CuIn4SbS8 in R3m, holes by r²SCAN with spin–orbit coupling (remark: The undoped crystal's own electrons and holes change the coefficient by 10 μV/K or more up to 10²⁰ per cm³ at 300 K, up to 10²⁰ at 600 K and up to 10²¹ at 900 K, and the second set's often at heavier doping and lower temperature too. Those values, of which some even have their sign reversed, hang on the gap, and on giving electrons and holes the same relaxation time. r2SCAN usually makes a gap too narrow. HSE06 gives these bands a gap of 0.36 eV) => peak thermoelectric power factor per relaxation time at room temperature 21 ×10¹⁰ W/(m K² s), peak thermoelectric power factor per relaxation time at 600 K 26 ×10¹⁰ W/(m K² s), peak thermoelectric power factor per relaxation time at 900 K 22 ×10¹⁰ W/(m K² s)
cubic LuScVFe$_{3}$ in P2$_{1}$3 by PBEsol+DMFT at 600 K with a fixed double counting => percentage of magnetic-ion-derived states at the poorer edge of the DMFT gap E$_{g}$, reported as 0 if E$_{g}$ is zero or set by a wide band 0.00 %
monoclinic In$_{2}$AlGaSe$_{3}$Te in Pm by rSCAN (remark: doubtful: it includes the strain energy of another functional's geometry) => In$_{2}$Ga$_{2}$Se$_{3}$Te–In$_{2}$Al$_{2}$Se$_{3}$Te mixing energy (Pm endmembers as reference) -3.687 meV per atom
tetragonal Ga$_{2}$SiSe in I-42d, Vac$_{\mathrm{Se}}$ defect by r²SCAN with HSE06 band edges (remark: further charges may be stable) => emission linewidth at room temperature for electron capture by the +2 charge state 0.25 eV
ordered Hf$_{0.5}$Zr$_{0.5}$O$_{2}$, Vac$_{\mathrm{O}}^{×}$ defect (on the site with bonds of Hf 2.04, Hf 2.14, Zr 2.17 Å), ordered ferroelectric, neutral by r2SCAN (remark: this method missed its lab check) => E$_{form}$ vs. ½ O$_{2}$(g) 6.71 eV
trigonal Ti$_{6}$In$_{2}$O in P-3m1, P-3m1 starting geometry by MACE-MPA-0 (machine-learned potential) => V/N 16.4 Å³ per atom
trigonal ZrMo$_{2}$O$_{8}$ in P-3m1, hole transport by r²SCAN with spin–orbit coupling => 600 K Seebeck coefficient when doped to 1e+18 carriers per cubic centimeter 849 μV K⁻¹, 600 K Seebeck coefficient when doped to 1e+19 carriers per cubic centimeter 650 μV K⁻¹, 600 K Seebeck coefficient when doped to 1e+20 carriers per cubic centimeter 452 μV K⁻¹, 600 K Seebeck coefficient when doped to 1e+21 carriers per cubic centimeter 255 μV K⁻¹
rhombohedral Nd$_{4}$Si$_{3}$S$_{12}$ in R3c by r2SCAN (remark: 4f levels left out) => energy above the ground-state hull 15 meV per atom, crystallographic density D$_{x}$ 4.09 g/cm^3 [experiment: density 4.25 g/cm³ (rhombohedral)]
wolframite-type MgWO$_{4}$ in P2/c, -0.5% axial strain in the [010] direction by HSE06+BSE => E$_{B}$ of the lowest-lying direct exciton 1.135 eV, lowest bright exciton energy 4.026 eV, 589 nm refractive index with excitonic contributions included 2.195 [experiment: unstrained MgWO4 (P2/c): refractive index 2.2027 (at 633 nm, greatest principal value, prism coupler)]
rhombohedral PbSnTe$_{2}$ in R-3m by PET-OMAD-S (machine-learned potential) => formation energy per atom -0.33 eV/atom
monoclinic BaAg$_{2}$Se$_{2}$ in C2/m by r²SCAN+rVV10 => crystallographic density D$_{x}$ 6.50 g/cm^3, E$_{coh}$ per atom 3.82 eV/atom
triclinic Li$_{4}$Ge$_{3}$SiO$_{10}$ in P1 by r2SCAN => energy above the ground-state hull 17 meV per atom, E$_{coh}$ per atom 5.05 eV/atom, crystallographic density D$_{x}$ 3.23 g/cm^3 [experiment: Li2(Si0.25Ge0.75)2O5 (alloy, orthorhombic, Aem2): density 3.27 g/cm³ (single crystal, X-ray density)]
Sn2Sb2O4ICl in Amm2 by PBEsol (remark: doubtful: it relaxed to a cell whose proportions differ from the given one's by over 8%) => m$_{h}$* (harmonic average over directions) 0.803 m_0, isotropic shear modulus μ (Hill approximation) 26.09 GPa, E$_{Hill}$ 65.30 GPa, largest normal-mode wavenumber at the simulation cell's Brillouin-zone center 509.9 cm-1, Poisson's ratio (Hill) 0.252, longitudinal sound speed in the polycrystalline material 3.580 km/s
tetragonal Y$_{2}$Au$_{3}$Al$_{4}$Sn in P-4m2 by r2SCAN => shear elastic modulus 36.2 GPa, elastic modulus (E) 97.1 GPa, Poisson ratio (ν) 0.34, crystallographic density D$_{x}$ 8.22 g/cm^3, hydrostatic bulk modulus 102 GPa, universal anisotropy index A^U 0.31
monoclinic Na$_{3}$TbHfO$_{5}$ in P2/c by r2SCAN => crystallographic density D$_{x}$ 6.19 g/cm^3, decomposition energy (negative if stable) 19 meV per atom
monoclinic Cu2Al2SeSTe2 in No. 5, uniaxial [010] strain of +3% by r2SCAN => lattice parameter along the a axis 12.55 angstrom, cell parameter along the b axis 5.935 angstrom, c lattice constant 5.704 angstrom, crystallographic density D$_{x}$ 4.790 g/cm^3, mean nearest-neighbour (NN) spacing 2.398 angstrom, d$_{min}$(Te–first shell) 2.571 angstrom